Computed values

Formula; Symmetry; Case; observed; Method; Remark; Volume [Å³ per atom]
Zr3RuO; Pnma, orthorhombic; -; -; r²SCAN; -; 16.8
Ti2W2Co2CuAg; Pm, monoclinic; 1 + 1 superlattice; -; r²SCAN; -; 14.1
TaNi5; P-62m, hexagonal; -; -; PET-OMat-S (machine-learned potential); -; 11.8
BaRh2P2; I4/mmm, tetragonal; -; -; HSE06; -; 19.4
CoIr2S5; C2/c, monoclinic; -; -; r2SCAN+rVV10; -; 16.0
FeAsO4; P3121; -; FeAsO4 (P21/c): volume 12.36 Å³/atom (diffraction); r2SCAN+U; -; 14.7
Ca2Cu2SiGe; P-6m2; -; -; HSE12+SOC; doubtful: it relaxed to a cell whose proportions differ from the given one's by over 8%; 21.0
YScSn; P4/nmm, tetragonal; -; -; r²SCAN; -; 26.5
C16H40Br6Mg4O5; I-4, tetragonal; -; -; r2SCAN+rVV10; -; 11.0
GeTeS; P-4, tetragonal; -; -; r2SCAN+rVV10; -; 28.4
Rb2CuVS4; Fddd, orthorhombic; -; volume 26.55 Å³/atom (293 K, diffraction); PBE0; -; 27.5
Ba3Al2ThO8; P21, monoclinic; -; -; PBEsol; -; 15.2
Fe2Pd8Ga; C2/m; -; -; PET-OMat-S (machine-learned potential); -; 14.3
FeSi-type chromium monogermanide; -; -1% biaxial strain in the (001) plane; -; rSCAN; doubtful; 13.7
wolframite indium orthotantalate; -; -1% uniaxial strain along [010]; unstrained InTaO4 (P2/c): volume 11.98 Å³/atom (diffraction); PET-MAD-S 1.6 (machine-learned potential); -; 12.0
LiNiCr(PO4)2; Pmma, orthorhombic; -; -; r2SCAN+U; -; 10.0
W2Nb2CN; P3m1, trigonal; -; -; MACE-MPA-0 (machine-learned potential); -; 13.2
MgCoSn2V3(PO4)6; P1, triclinic; -; -; r2SCAN+U; -; 12.8
In2Ga2Al3As7; R3m, rhombohedral; -; -; PBEsol; -; 24.3
Sr2Ag4InAl3; P-4m2, tetragonal; -; -; r²SCAN; -; 22.8
NaRh2NbO6; R-3, rhombohedral; no spin; -; r²SCAN; -; 11.6
Sr4MgSe5; I4/mmm, tetragonal; -; -; MACE-MPA-0 (machine-learned potential); -; 29.5
Zr2Mn3Ga; P63/mmc, hexagonal; -; -; PBEsol; -; 14.3
CuAg5; C2/m, monoclinic; -; -; r²SCAN; -; 16.4
ordered AlP0.8As0.2; Imm2, orthorhombic; at 8 GPa; -; PET-MAD-S 1.6 (machine-learned potential); -; 19.2
CuInXeBr4; P3; -; -; r2SCAN+rVV10; -; 31.1
C10H8Br2Fe; P21, monoclinic; -; volume 11.53 Å³/atom (100 K, diffraction); rVV10; -; 11.3
ZrS2I2; P-1, triclinic; -; -; rev-vdW-DF2; -; 30.4
SrCaTeSe; Pmmn, orthorhombic; -; -; r2SCAN+rVV10; -; 31.1
Ca3LaBi3; P213, cubic; -; -; r2SCAN+rVV10; -; 32.5
Y2PdSe; Cmcm, orthorhombic; -; -; r²SCAN; -; 23.4
Bi2Sb2Se3; R-3m, rhombohedral; -; -; r2SCAN+D4; -; 30.8